Simulation summary

Within PBE0, EuB6 (Pm-3m) is found to have a calculated E_gap of 0.0 eV.
Within HISS, an intermetallic V₂RhPt₃(1 1 0) slab (Pmm2, No. 25) (8.7 Å thick layer) is found to have a calculated E_gap of 0.0 eV.
Within rVV10, Pt8Ag (P-31m) is found to have a calculated E_gap of 0.0 eV.
Within HSE06 hybrid DFT, SrCaHgPb (F-43m) is found to have a calculated E_gap of 0.3 eV.
wurtzite AlAs (P63mc) (+2% uniaxial strain along [0001], other dimensions held) was studied in GW (G0W0 from PBE), where its calculated E_gap equals 2.2 eV. In the lab, unstrained AlAs (F-43m) shows a band gap of 2.16 eV (298 K).
Within r2SCAN meta-GGA, Ge₂STe (Cm, No. 8) (remark: doubtful: it relaxed to a cell whose proportions differ from the given one's by over 8%) is found to have a calculated E_gap of 0.7 eV.
Within HSE06 hybrid DFT, PdTe₂O₅ (C2/c, No. 15) is found to have a calculated E_gap of 2.6 eV.
Cs₃SbTe₃ (R3m, No. 160) was studied in B3PW91, where its calculated E_gap equals 2.3 eV.
Within DFT-LDA, In₃Al₂NSb₄ (C2, No. 5) (remark: doubtful: the gap is so narrow that the bands may be crossed or inverted) is found to have a calculated E_gap of 0.1 eV.
Within HSE06 hybrid DFT, the magnesium niobium vanadium oxide Mg₂NbVO₆ (R3, No. 146) is found to have a calculated E_gap of 2.8 eV.
Within r2SCAN meta-GGA, Au4Li4Ge (I4/mmm) is found to have a calculated E_gap of 0.0 eV.
Within GW (G0W0 from r2SCAN), Rh2O3 (Pbcn) is found to have a calculated E_gap of 1.5 eV. In the lab, Rh2O3 (Rh2O3-I, corundum, R-3c) shows an optical gap of 1.22 eV (indirect, weak transition near 830 nm, reflectance).
PbMnGeO₄ (Pnma, No. 62) was studied in r2SCAN+U+rVV10, where its calculated E_gap equals 2.8 eV.
the gadolinium tungsten oxide Gd₆WO₁₂ (R-3, No. 148) was studied in HSE06 hybrid DFT, where its calculated E_gap equals 4.4 eV.
KCuCrSe₂S (P2₁/m, No. 11) was studied in HSE06 hybrid DFT, where its calculated E_gap equals 0.0 eV.
Within HSE06 hybrid DFT, a random alloy of CuGaTeSe (I-42d) is found to have a calculated E_gap of 1.2 eV. Experimentally, CuGaTeSe (I-42d) has a band gap of 1.5 eV (film, optical transmittance and reflectance).